C12: calculated and measured

rock-salt KBr (Fm-3m): calculated: DFT (LDA) 5.3 GPa; PBE0 5.1 GPa; DFT-PBE 5.06 GPa; DFT-PBEsol 4.8 GPa; DFT-r2SCAN 4.57 GPa | lab: 5.8 GPa (NaCl type, single crystal, 298 K, adiabatic)
parascandolaite (KMgF3): calculated: DFT-PBE 38.71 GPa; SevenNet-0 (machine-learned potential) 40.92 GPa | lab: 44.1 GPa (298 K, ultrasonic pulse superposition); 43.6 GPa
L12 YbAl3: calculated: DFT-r2SCAN 34.3 GPa | lab: 18 GPa (cubic AuCu3-type, single crystal, 300 K, inelastic x-ray scattering)
alpha-TeO2 (P41212): calculated: MACE-MPA-0 (machine-learned potential) 32.63 GPa; DFT-r2SCAN 47.1 GPa; DFT-PBEsol 43.34 GPa | lab: 48.6 GPa (paratellurite, 298 K); 51.6 GPa (paratellurite, single crystal, 293 K); 51.2 GPa (single crystal)
Fe3Si (Fm-3m): calculated: DFT-PBEsol 184.8 GPa; PET-OMat-S (machine-learned potential) 154.5 GPa; revTPSS 197 GPa; DFT-r2SCAN 170 GPa; DFT-PBE 180.8 GPa | lab: 156 GPa (single crystal, 293 K, ultrasonic); 156.27 GPa (DO3)
B2 YZn (Pm-3m): calculated: DFT-r2SCAN 48.07 GPa; DFT-PBE 45.67 GPa; DFT (LDA) 57.62 GPa; optB88-vdW 47.33 GPa; DFT-PBEsol 51.5 GPa | lab: 46.5 GPa (single crystal, single-crystal measurement)
ZrB12 (Fm-3m): calculated: r²SCAN+rVV10 135 GPa; rVV10 130 GPa; DFT-PBE 133 GPa; r²SCAN+D3 136 GPa; PBE0 152 GPa | lab: 129 GPa (low-temperature measurement)
spinel ZnFe2O4 (Fd-3m): calculated: DFT-PBE 129 GPa; DFT-r2SCAN 150 GPa; DFT-HSE06 150 GPa; BEEF-vdW 122 GPa; PBE0 150 GPa | lab: 148.4 GPa (ultrasonic phase comparison); 140.8 GPa (single crystal, ultrasonic)
zinc-blende GaSb: calculated: DFT-r2SCAN 36.8 GPa; DFT-HSE06 36.7 GPa; PBE0 37.9 GPa; optB86b-vdW 34.1 GPa; rev-vdW-DF2 32.11 GPa | lab: 40.3 GPa (cubic)
zinc-blende CuCl: calculated: DFT-PBE 45.19 GPa; PBE0 42.7 GPa; DFT-PBEsol 58.64 GPa; DFT-r2SCAN 53.35 GPa; DFT-HSE06 42 GPa | lab: 36.2 GPa (sphalerite, 300 K); 36.3 GPa (sphalerite)
K (Im-3m): calculated: r²SCAN+rVV10 3.3 GPa; optB88-vdW 4.47 GPa; DFT-r2SCAN 3.2 GPa; DFT-HSE06 3.3 GPa; DFT (LDA) 4.25 GPa | lab: 3.14 GPa (A2, single crystal, 298 K, adiabatic); 3.1 GPa (bcc, 298 K)
zinc-blende InP (F-43m): calculated: DFT-PBEsol 52.82 GPa; DFT-HSE06 53.8 GPa; PBE0 54.7 GPa; DFT (LDA) 56.3 GPa; DFT-PBE 45.81 GPa | lab: 57.6 GPa (cubic ZnS structure)
fcc Ar: calculated: PET-OMat-S+D3(BJ) (machine-learned potential) 2.45 GPa; HSE06+D3 1.59 GPa; r²SCAN+D3(BJ) 2.41 GPa; DFT (LDA) 5.9 GPa; PET-OMAD-S+D3(BJ) (machine-learned potential) 0.95 GPa | lab: 1.83 GPa (solid, single crystal, 0 K, ultrasonic pulse echo); 2.39 GPa (fcc, 10 K); 1.56 GPa (solid, single crystal, 82.3 K, Brillouin scattering); 1.49 GPa (fcc, single crystal, 82 K, Brillouin scattering)
B32 LiIn: calculated: DFT-r2SCAN 34.6 GPa; DFT-PBEsol 36.1 GPa; PBE0 36.3 GPa; DFT-PBE 32.3 GPa; DFT (LDA) 40.4 GPa | lab: 41.69 GPa (single crystal, 293 K, ultrasonic)
rock-salt FeO: calculated: DFT-PBEsol 157.8 GPa; PET-OMat-S (machine-learned potential) 149.2 GPa; r²SCAN+U 122 GPa; DFT (LDA) 121 GPa | lab: 121 GPa (rock salt, 298 K, nonstoichiometric Fe(1-x)O)
zinc-blende ZnSe (F-43m): calculated: DFT-HSE06 49.6 GPa; DFT-PBEsol 53.51 GPa; DFT-PBE 45.32 GPa; PBE0 50.4 GPa; DFT-r2SCAN 52.96 GPa | lab: 48.8 GPa (cubic, 293 K); 52.4 GPa (zinc blende); 50.7 GPa (cubic)